- Fe4TaTi5 (P4/mmm, #123): r²SCAN mean interband ε″ (800–2500 nm) 31
- Hf3Si2 (P4/mbm), dilute Sb solute: r²SCAN (remark: it replaces Si) solution enthalpy at the solid solubility limit 0.52 eV, solute-induced volume change 10.0 Å³ per solute atom
- CoGeU (P63/mmc, #194): r²SCAN Re(ε) at 633 nm 8.0, imaginary dielectric function ε_2(633 nm) 28
- CaMn2N2 (P-3m1, #164): r²SCAN V/N 12.6 Å³ per atom
- trigonal BaSi2 (P-3m1, #164), -0.75% biaxial strain parallel to (10-10): HSE (remark: without LO-TO splitting) highest-frequency Γ mode without LO–TO splitting 418 1/cm [observed: BaSi2 (orthorhombic, Pnma): highest zone-centre phonon 486 cm⁻¹ (film, Raman microscopy)]
- Zn2Zr3 (P42/mnm, #136): r²SCAN zirconium 4d density of states at the Fermi energy per eV per zirconium atom 1.32, zinc 3d density of states at the Fermi energy per eV per zinc atom 0.029
- hexagonal Tl (0001) on rhombohedral B6O (0001): r2SCAN+rVV10 with HSE06 band edges (remark: this method failed a lab check: a barrier's change between two metals on one substrate) φ_Bn 0.57 eV, φ_Bp 2.24 eV
- LaThTe6 (Amm2): r²SCAN formation energy per atom -1.19 eV/atom
- AuCu6Si (P-6m2, #187): r²SCAN Si-site V_zz -0.60 ×10²¹ V/m², Si-site field-gradient asymmetry parameter 0.00
- 2H-CuAlO2 (P63/mmc), B substituting for Cu, 1 in 8: HSE (remark: doubtful: it includes the strain energy of another functional's geometry) substitution energy E_sub 2.66 eV
- Sr3SnTe4 (P4/mmm): r2SCAN+rVV10 shifted to the HSE06 gap energy at which direct absorption first reaches 10 per micrometre 1.47 eV, direct optical absorption coefficient α at λ = 589 nm 42 per μm, η_max of an ideal 0.5 μm thick solar cell (direct transitions only) 32.4 %
- orthorhombic Ni2Si (001) covered by cubic LaS (100): r2SCAN+rVV10 W_sep 2.18 J/m², shortest distance across the interface 2.20 Å, contact potential difference Φ(LaS) − Φ(Ni2Si) -2.74 eV
- ordered PdNi2Zn0.5Cd2.5 (I4/mmm, #139), 4.5 GPa: HSE12s V/N 14.6 Å³ per atom
- ordered Mg0.5Zn0.5Te0.5Se0.5 (R3m, #160), holes in the valence band: HSE06 + SOC thermopower S with 1e+18 carriers/cm³ at 600 K 520 uV/K, thermopower S with 1e+19 carriers/cm³ at 600 K 325 uV/K, thermopower S with 1e+20 carriers/cm³ at 600 K 144 uV/K, thermopower S with 1e+21 carriers/cm³ at 600 K 46 uV/K
- Pb2AsI (R-3m): r2SCAN+rVV10 minimum Pb–As interatomic distance 2.97 Å, minimum Pb–I interatomic distance 3.46 Å
- PrSn2 (Cmmm, #65): r²SCAN B_0 55 GPa